ScCd3 (P63/mmc), Zr substituting for Sc, 1 in 6
functional: PET-OMat-S (machine-learned potential)
substitution energy: 0.55 eV

ZnTe, doped with 10^19.3 cm⁻³ As, grown at 500 °C with anion share 0
functional: r2SCAN
log10 of the holes per cm³: 19.30
supersaturation: -0.104 eV

BaPtGeH (P3m1)
functional: DFT (r2SCAN)
theoretical band gap: 0.00 eV

hexagonal ZnRbP (P6_3/mmc, No. 194)
functional: hybrid DFT (HSE06)
theoretical least direct gap: 1.41 eV
density: 3.79 g/cm³
energy above competing phases: -79 meV/atom

NaMnCrCl6 (P-31c)
functional: DFT-PBE
largest atomic moment: 4.34 μB
magnetisation: 0.47 T
lead of parallel spins over the best other order: 5 meV per magnetic atom

rhombohedral Al2Ta3Ti3 (R32, No. 155)
functional: DFT-PBEsol
remark: without LO-TO splitting
highest zone-center phonon: 307 cm-1

rhombohedral LuNaTe2 (R-3m, No. 166)
functional: DFT-PBE
bulk modulus: 30 GPa

ordered W0.5Mo0.5S2, two-dimensional (2D) nanosheet, biaxially strained in plane by -1.5%
functional: hybrid DFT (HSE06)
ionization potential: 6.18 eV

monoclinic ordered In0.5Al0.5S0.75Se0.25 (Pm, No. 6)
functional: DFT-PBEsol
static dielectric constant: 15.8

D022 Ga3Nb
functional: DFT-PBE
density of states within about 0.2 eV of the Fermi level: 0.165 states/eV per atom
mean Fermi velocity: 3.359 10⁵ m/s

cubic AlCu2Ni (F-43m, No. 216)
functional: DFT-PBEsol
volume: 11.5 Å³/atom

cubic rubidium cadmium fluoride
functional: DFT (r2SCAN)
bulk modulus: 66 GPa
experiment: bulk modulus = 61.4 GPa (perovskite (cubic), 298 K, adiabatic, ultrasonic pulse)

Mo2GeB2 (Cmcm)
functional: DFT (r2SCAN)
volume: 12.1 Å³/atom

orthorhombic FeTcMoB2 (Cmmm, No. 65), double counting: fixed, kelvin: 600
functional: PBEsol+DMFT at 600 K with a fixed double counting
magnetic ions' share of the states at the poorer edge of the gap by DMFT, taken as 0 if there is no gap or a wide band sets it: 0.0 %

zinc-blende cadmium selenide
functional: DFT-PBEsol
bulk modulus: 52 GPa
experiment: CdSe (P63mc): bulk modulus = 53 GPa

tetragonal PdBeS2 (P4_2/mmc, No. 131)
functional: hybrid DFT (HSE06)
magnetic moment: 0.00 μB/atom

paracelsian (barium aluminosilicate)
functional: r2SCAN, of the electrons alone, at long wavelengths
refractive index: 1.587
birefringence: 0.015
experiment: refractive index = 1.5824 (paracelsian, at 589 nm); BaAl2Si2O8 (celsian, C2/c): size of the birefringence = 0.01 (at 589 nm)

hexagonal Pd6CoMo (P6_3/mmc, No. 194)
functional: DFT (r2SCAN)
density: 11.29 g/cm³
cohesive energy: 4.39 eV/atom
states at Fermi level: 0.423 per eV per atom

tetragonal PdSe (palladium(II) selenide) (P4_2/m, No. 84), +1.5% (001) biaxial strain
functional: PET-OMAD-S (machine-learned potential)
energy relative to the unstrained cell: 3.309 meV/atom
mean in-plane stress, positive in tension: 1.798 GPa

hexagonal NbTlTe2 (P-6m2, No. 187), wavelength: 633, thickness: 10
functional: r2SCAN, for the best-conducting or the mean polarisation
energy of the lowest plasmon for the best-conducting or the mean polarisation: 1.17 eV

tetragonal Mn2Ca3Si3O12 (I4_1/a, No. 88)
functional: r2SCAN+U
volume: 11.0 Å³/atom
experiment: Mn2Ca3Si3O12 (Ia-3d): volume = 10.99 Å³/atom (diffraction)

hexagonal CuNb (P6_3/mmc, No. 194)
functional: DFT-PBEsol
volume: 16.0 Å³/atom

cubic GaCoMn3 (P2_13, No. 198)
functional: DFT (r2SCAN)
remark: the magnetic order is undecided
magnetic moment: 0.00 μB/atom

AlSb (I-4m2), Sn substituting for Al, under -1.5% of biaxial strain in the (001) plane, 25% Sn
functional: DFT (LDA)
remark: doubtful
lattice constant c: 6.511 Å

rhombohedral MgGeN2 (magnesium germanium nitride) (R-3m, No. 166), +3% (0001) biaxial strain
functional: PET-MAD-S 1.6+D3(BJ) (machine-learned potential)
energy relative to the unstrained cell: 29.70 meV/atom
mean in-plane stress, positive in tension: 16.02 GPa

KAuI2 (I-42m)
functional: r2SCAN+rVV10
change of the mean refractive index with pressure: 113.98 10⁻³ per GPa
largest acousto-optic figure of merit for longitudinal sound: 652.2 10⁻¹⁵ s³/kg
largest Brillouin figure n⁷p²/ρv: 3545.3 10⁻⁹ m² s/kg

cubic Ga3ZnNi2Li2 (Pn-3m, No. 224)
functional: DFT-PBE
density: 6.56 g/cm³
cohesive energy: 3.08 eV/atom
states at Fermi level: 0.30 per eV per atom

orthorhombic Zr2O (Pnnm, No. 58)
functional: DFT (r2SCAN)
volume: 15.9 Å³/atom

tetragonal SnLi (P4/mmm, No. 123)
functional: PBEsol with the coupling to phonons
Sommerfeld coefficient γ: 2.42 mJ/(mol K²)

tetragonal Zn2Mg7Y7La4 (P4mm, No. 99), spin-paired calculation
functional: DFT (r2SCAN)
density: 4.33 g/cm³
cohesive energy: 3.12 eV/atom
states at Fermi level: 1.14 per eV per atom

hexagonal Co3CaB2 (P6/mmm, No. 191)
functional: DFT-PBE
volume: 10.8 Å³/atom

hexagonal ZnKAs (P-6m2, No. 187)
functional: GW (G0W0 from PBEsol)
theoretical smallest direct gap: 1.094 eV